Within DFT (r2SCAN), Hf6Al2N (Fm-3m) is found to have a mean phonon frequency (Hf) of 111 cm-1, a mean phonon frequency (Al) of 245 cm-1 and a mean phonon frequency (N) of 475 cm-1.
La7Rh3 (P63mc) was studied in DFT (r2SCAN), where its elastic constant (C11) equals 67.9 GPa, its elastic constant (C12) equals 41.9 GPa, its elastic constant (C13) equals 31.9 GPa, its elastic constant (C33) equals 64.2 GPa and its elastic constant (C44) equals 9.8 GPa.
Within DFT (PBEsol), In9Au3SrBa2 (Fmm2, orthorhombic) is found to have a density of states within about 0.4 eV of the Fermi level of 0.414 states/eV per atom.
Within DFT (PBEsol), Na2MgSiSe4 (I-42m, tetragonal) is found to have a static dielectric constant of 7.0.
Within r²SCAN+SOC, SrCuO2 (Cmcm) (-3% biaxial strain in the (010) plane) (remark: doubtful: a missing or small moment may come from starting with too little spin, or none) is found to have a density of states within about 0.2 eV of the Fermi level of 0.173 states/eV per atom.
Within DFT (r2SCAN), Sc2BC2 (101) (I4/mmm, tetragonal) (Sc-terminated, with C beneath) is found to have a tensile surface stress averaged over directions of 0.2 N/m.
Sc3Se3S (I4_132, cubic) was studied in DFT (r2SCAN), where its density equals 4.35 g/cm³, its energy above competing phases equals 28 meV/atom, its cohesive energy equals 5.23 eV/atom and its states at Fermi level equals 0.41 per eV per atom.
In4ZrSc5 (110) (P4/mmm, tetragonal) (4.6 Å film) was studied in vdW-DF3-opt1 (remark: doubtful: it includes the strain energy of another functional's geometry), where its surface energy equals 1.22 J/m².
NpKRb2F8 (I-4m2, tetragonal) was studied in r²SCAN+U, where its energy above hull equals 3 meV/atom and its density equals 4.49 g/cm³.
Pd2Nb3 (I4/mmm, tetragonal) was studied in DFT (r2SCAN), where its permittivity at 633 nm (ε1) equals -9.6 and its permittivity at 633 nm (ε2) equals 26.
As measured, unstrained NbYBa2O6 (Fm-3m) has a band gap of 3.8 eV (powder, diffuse reflectance). double perovskite NbYBa2O6 (+1.6% biaxial strain in the (001) plane) was studied in DFT-LDA, where its computed smallest direct gap equals 2.880 eV.
ZnRh3Cr2 (101) (P4/mmm, tetragonal) (11.3 Å film) was studied in DFT (r2SCAN), where its computed band gap equals 0.00 eV.
Within DFT (PBEsol), In2LaNC2 (P-3m1, trigonal) (remark: without LO-TO splitting) is found to have a highest zone-center phonon of 456 cm⁻¹.
Ti4N3 (I4/mmm, tetragonal) was studied in N12, where its density of states within about 0.2 eV of the Fermi level equals 0.548 states/eV per atom.
Co3Mg2O8 (P6_3mc, hexagonal) was studied in r²SCAN+U, where its effective density of valence states at 300 K equals 9.9e+20 per cm³, its distance to the next valence band of its spin equals 0.00 eV and its distance to the valence top of the other spin equals 0.24 eV.
Within DFT (r2SCAN), Rh4CaP3 (P4/mmm, tetragonal) is found to have an absorption of a small sphere in water (400 to 700 nm) of 17 μm²/μm³ and an absorption of a small sphere in water (700 to 1350 nm) of 4.7 μm²/μm³.
Within DFT (r2SCAN), Ti4RhIr2 (R-3m) is found to have a states at the Fermi level of 0.54 per eV per atom.
Within PET-OMat-S (machine-learned potential), Cd2Be2S3Se (P3m1, trigonal) is found to have a volume of 20.7 Å³ per atom.
Within DFT (r2SCAN), CeMg2Si2-type Pd2BaAs2 is found to have a mean on site force constant (Ba) of 54 N/m, a mean on site force constant (Pd) of 85 N/m and a mean on site force constant (As) of 107 N/m.
C18H22CuN4O8 (P-1) was studied in r²SCAN+rVV10, where its magnetic moment equals 0.02 μB per atom.
Within the study of a defect (r²SCAN, against HSE06's band edges, with one trapped carrier's self-interaction removed), Ga_Si in 3C-SiC (F-43m, cubic) is found to have a defect's formation energy in mid-gap, under the growth that favours it of 1.76 eV.
Within PET-OMat-S (machine-learned potential), Al4NiLaGe2 (R-3m, rhombohedral) (remark: without LO-TO splitting) is found to have a highest zone-center phonon of 315 cm⁻¹.
Within r²SCAN+rVV10, CoSc2O (R-3m) (-1% uniaxial strain along [0001]) is found to have a volume of 13.4 Å³ per atom.
Within DFT (r2SCAN), Ca4LiB3N6 (Im-3m, cubic) (at 600 K) is found to have a frequency below which heat is carried in 100 nm grains (50%) of 116 cm-1 and a frequency below which heat is carried in 100 nm grains (90%) of 234 cm-1.